- Fe3B7O14 (Cc, no. 9): HSE06 largest sphere-integrated Fe moment magnitude 3.84 μ_B, largest sphere-integrated O moment magnitude 0.16 μ_B
- Rb3Ag2CeBr9 (C2/m, no. 12): r2SCAN+rVV10 Ag atomic magnetic moment μ(Ag) 0.08 μ_B, Ce atomic magnetic moment μ(Ce) 0.57 μ_B
- C6H4BaN2O5 (P-1): HSE06 theoretical band-gap energy 4.45 eV
- AgBiP2Se6 (R-3, no. 148): rVV10 theoretical band-gap energy 0.93 eV; vs experiment: band gap 1.4 eV (powder, 295 K, diffuse reflectance)
- Ru2HfSi (Fm-3m, no. 225), Sb_{Si}: r2SCAN with HSE06 band edges (+/0) charge transition level above the VBM 0.84 eV, (+/0) charge transition level below the CBM 0.00 eV
- WRu2Be (Fm-3m, no. 225): r²SCAN DOS at the Fermi level (SOC included) 0.11 per eV per atom, cohesive energy per atom with spin-orbit coupling (SOC) 6.14 eV atom⁻¹
- ordered SnTe0.25Se0.75 (Pm, no. 6): r2SCAN+rVV10 hole DOS effective mass 1.1 mₑ, valence-band effective DOS at 300 K 3e+19 cm^-3, E(VB) − E(VB−1) 0.37 eV
- Fe3Al5O12 (C2/m, no. 12): r2SCAN+U total magnetic moment per atom 0.00 μB/atom
- RuFe3Ga4 (P4/mmm): PET-OMat-S (machine-learned potential) bulk modulus 122 GPa
- Mg4BiSbN (Cmcm): r²SCAN mean imaginary part of the interband dielectric function from 800 to 2500 nm 16
- delafossite-type CuNbN2: r2SCAN with spin–orbit coupling (remark: The undoped crystal's own electrons and holes change the coefficient by 10 μV/K or more up to 10¹⁸ per cm³ at 600 K and up to 10¹⁹ at 900 K, and the second set's often at heavier doping and lower temperature too. Those values hang on the gap, and on giving electrons and holes the same relaxation time. r2SCAN usually makes a gap too narrow. HSE06 gives these bands a gap of 1.12 eV) undoped a-axis Seebeck coefficient at 300 K 69 μV K⁻¹, undoped a-axis Seebeck coefficient at 600 K 24 μV K⁻¹, undoped a-axis Seebeck coefficient at 900 K -19 μV K⁻¹, Seebeck coefficient along c at zero doping and T = 300 K -238 μV K⁻¹, Seebeck coefficient along c at zero doping and T = 600 K -112 μV K⁻¹, Seebeck coefficient along c at zero doping and T = 900 K -50 μV K⁻¹
- tapiolite FeTa2O6: r2SCAN+U average partial charge on iron by Bader partitioning 1.54 e, average partial charge on tantalum by Bader partitioning 3.06 e, average partial charge on oxygen by Bader partitioning -1.28 e
- Ba2RuPtP (P4/nmm, no. 129): r2SCAN+rVV10 ρλ along the worst axis 119 ×10⁻¹⁶ Ω m²
- MnCoPtGa (F-43m): r²SCAN slope of ln(magnetic moment) vs. ln(volume) 0.47, bulk modulus (K) 180 GPa
- CoNi2Pt (I-4m2): r²SCAN volume-normalized absorption cross section of a small nanosphere in water (400–700 nm) 11 μm²/μm³, volume-normalized absorption cross section of a small nanosphere in water (700–1350 nm) 3.8 μm²/μm³
- Ho2O3 (C2/m, no. 12): r²SCAN largest phonon frequency in the Brillouin zone 640 cm⁻¹, frequency of the highest longitudinal optical (LO) mode at the Γ point 638 cm⁻¹, ⟨ωph⟩ 304 cm⁻¹, Debye temperature from the first moment of the phonon density of states 583 K, width of the widest forbidden frequency range between phonon bands 0 cm⁻¹, zero-point energy correction 56.6 meV atom⁻¹; vs experiment: Ho2O3 (Mn2O3 type, Ia-3): Debye temperature 376.9 K (polycrystal, 298 K, from elastic constants)
- BiInTe2 (R-3m, no. 166): r2SCAN+rVV10 rigidity modulus 25 GPa, Young's modulus (Y) 61 GPa
- La2Cu4Ge3Si (P-4m2): r²SCAN free-carrier plasma frequency 4.24 eV, root-mean-square Fermi velocity 6.09 ×10⁵ m/s, ρλ 17.7 ×10⁻¹⁶ Ω m², lowest Drude plasma frequency 3.77 eV, plasma frequency along the direction where it is highest 4.46 eV, electrical resistivity times electron mean free path (ρ·λ) for transport along the best axis 15.7 ×10⁻¹⁶ Ω m²
- ordered Mn3Ge0.5Si0.5 (P4/mmm, no. 123): r²SCAN maximum local magnetic moment 3.55 μ_B, μ_0M_s 0.263 T, absolute spin polarisation at the Fermi level 70 %, magnetic energy difference ΔE = E_other − EFM (lowest-energy other order) -193 meV per magnetic atom
- Y2FePtC (P4/mmm, no. 123): r2SCAN with spin–orbit coupling m_orb(Pt) for M ∥ c 0.049 μ_B
- Fm-3m SrS(100) on R-3m RbYS2(10-14): r2SCAN+rVV10 separation work 1.01 J m⁻², d_min (film–substrate) 2.84 Å, interface dipole potential -0.167 eV
- Fe0.75Bi1.25S3 (Pnma, no. 62), substitutionally disordered alloy: HSE06 (remark: The cell didn't keep the structure that is given, since its atoms moved up to 1.2 Å from their sites and it was strained by 20%, so its values are those of a distorted form) theoretical band-gap energy 1.36 eV
- Rh2CoAl4 (R-3m): MACE-MPA-0 (machine-learned potential) wavenumber of the lowest-lying optical phonon at the Brillouin zone centre (negative if imaginary) 105.2 cm⁻¹
- Ag3F4 (P6_3/m, no. 176): r²SCAN Ag atomic magnetic moment μ(Ag) 0.22 μ_B